DFT results

[r2SCAN meta-GGA] Ga1 La2 Ni1 Se5 (No. 36): volume = 24.8 Å³/atom
[r2SCAN meta-GGA] Hf1 Se6 Ti2 (No. 12): volume = 24.3 Å³/atom
[rVV10] Sn2SiS2Se4 (P3m1), at 2 GPa: volume = 23.0 Å³/atom
[PBE0] ordered LaGa0.5Al0.5O3 (No. 148): volume = 11.3 Å³/atom
[HSE06 hybrid DFT] TiNi4 (I4/m): volume = 11.3 Å³/atom
[r2SCAN meta-GGA] Ba1 Li2 S4 Si1 (No. 121): volume = 22.0 Å³/atom
[r2SCAN meta-GGA] Cu3 Nb2 O12 Ti2 (No. 12): volume = 10.8 Å³/atom
[BEEF-vdW] orthorhombic BeSiN2 (Pna21): volume = 8.5 Å³/atom [measured: volume = 8.36 Å³/atom (diffraction)]
[r²SCAN+U+rVV10] Bi1 O3 Ti1 (No. 92): volume = 13.5 Å³/atom
[r²SCAN+rVV10] MgCd3S4 (P-43m): volume = 24.4 Å³/atom
[r²SCAN+U] CuAl2Si2O7F2 (Pnma): volume = 10.6 Å³/atom
[r²SCAN+rVV10] Br6 Hg2 Li1 Tl1 (No. 15): volume = 33.1 Å³/atom